Computed values

At the Boltzmann equation in PET-MAD, on a structure that the potential relaxed and DFT didn't level, KNa2CuO2 (Pnnm, orthorhombic) (temperature: 300) shows a MLIP-BTE fraction of phonon thermal conductivity arising from intermode tunneling at 300 K of 15 %, a four-phonon scattering fraction for heat-carrying phonons at 300 K (BTE, MLIP) of 13 % and a MLIP-BTE mean free path Λ_50 at 50% thermal conductivity accumulation at 300 K of 5.3 nm.
At the LDA level, zinc blende SiC (under uniaxial strain of +1.6% in the [110] direction) shows a mean atomic volume of 10.3 Å^3/atom. Measurements on unstrained SiC (F-43m) find a volume of 10.35 Å³/atom (diffraction).
According to r2SCAN, Zr3Te (I-4, tetragonal) has a ρ of 7.25 g/cm^3, a formation energy ΔE_cp relative to the most competing phases of -20 meV/atom, an E_coh of 5.41 eV per atom and a DOS at E_F of 0.70 per eV per atom.
At the PBEsol level, a 2D form of Bi2InSbTe6 shows an a of 4.283 angstrom, a lattice constant b of 7.441 angstrom and a thickness between the outermost atoms of 7.362 angstrom.
According to r2SCAN+U, Cr2NCl3 (P21/m, monoclinic) has a ρ of 3.62 g/cm^3 and a formation energy ΔE_cp relative to the most competing phases of 235 meV/atom.
At the r2SCAN level, LiCaAgC4 (P1, triclinic) shows a ρ of 3.12 g/cm^3, a formation energy ΔE_cp relative to the most competing phases of 387 meV/atom and an E_coh of 5.05 eV per atom.
According to PBE, SmZrF7 (P21, monoclinic) has a mean atomic volume of 16.8 Å^3/atom. In the lab, SmZrF7 (P21) shows a volume of 15.87 Å³/atom (diffraction).
According to r2SCAN, NbNiAl (F-43m, cubic) has a net magnetic moment μ of 0.00 μB per atom.
According to r2SCAN, HfTiN2 (P4/mmm) has an electronic DOS in a window of about ±0.4 eV centered on the Fermi energy of 0.391 states/eV per atom.
According to r2SCAN, a substitutional iodine impurity at the selenium site (site 1 of 2) in Sn3S2Se4 (P-3m1, trigonal) (site fraction 1/16) (remark: doubtful: it includes the strain energy of another functional's geometry) has an energy of substitution of 0.22 eV.
According to PET-OMAD-S (machine-learned potential), Ti3SiRu4 (Im-3m) has a heat of formation of -0.82 eV per atom.
According to a fit to the RPA's screening (on r2SCAN's bands), Cs2SnI6 (Fm-3m, cubic) has an inverse screening radius of 1.13 Å⁻¹.
According to r2SCAN, CdInAsS (P3m1) has a heat of formation of -0.58 eV per atom.
According to r2SCAN, LaAgCdP2 (P3m1, trigonal) has a total (electronic + ionic) dielectric constant of 24.6.
According to r2SCAN, Co5Ru3P4 (Pm, monoclinic) has a net magnetic moment μ of 0.49 μB per atom.
According to WC, CuIr (P-6m2, hexagonal) has an electronic DOS in a window of about ±0.2 eV centered on the Fermi energy of 1.172 states/eV per atom.
At the HSE06@PBE level, fluorite CdF2 (Fm-3m, cubic) (10 GPa) shows a calculated minimum direct band gap of 5.730 eV. When CdF2 (Fm-3m) at ambient pressure is measured, the smallest direct gap is 8.7 eV.
According to r2SCAN, LaLuSc4Ru2 (Cm, monoclinic) has a ρ of 6.32 g/cm^3, an E_coh of 4.92 eV per atom and a DOS at E_F of 0.82 per eV per atom.
At the SevenNet-0 (machine-learned potential) level, ordered Mg0.2Zn0.6Cd0.2O (Cm, monoclinic) shows a polycrystalline shear modulus in the Voigt-Reuss-Hill approximation of 34.63 GPa, a VRH Young's modulus of 94.66 GPa, a highest zone-center phonon frequency of the computed cell of 538.2 1/cm, a ΔE_mix vs. Cm MgZn4O5 and Cm MgCd4O5 of 7.466 meV/atom, a Poisson's ratio (Voigt–Reuss–Hill average) of 0.367 and a longitudinal sound speed in the polycrystalline material of 5.628 km/s.
According to HSE06, NaIn4Br5 (Pmma, orthorhombic) has a calculated bandgap energy of 1.10 eV.
According to PET-OMAD-S (machine-learned potential), NiSi2 (Fm-3m, cubic) (8 GPa) has a frequency of the lowest Γ-point optical mode (negative values denote imaginary frequencies) of 345.1 1/cm.
According to optB86b-vdW, ZrS2 (P42/nmc, tetragonal) has a heat of formation of -1.26 eV per atom. In the lab, ZrS2 (α, P-3m1) shows a formation enthalpy of -577.39 kJ/mol, or -1.9948 eV/atom (298 K).
At the time-dependent LDA level, RaSeCl6 (R-3m, rhombohedral) shows an energy loss at the strongest EEL peak by time-dependent density functional theory of 22.9 eV.
According to PBEsol, Hf2Ni (I4/mcm, tetragonal) has a ρ(300 K) of 115.2 μΩ cm.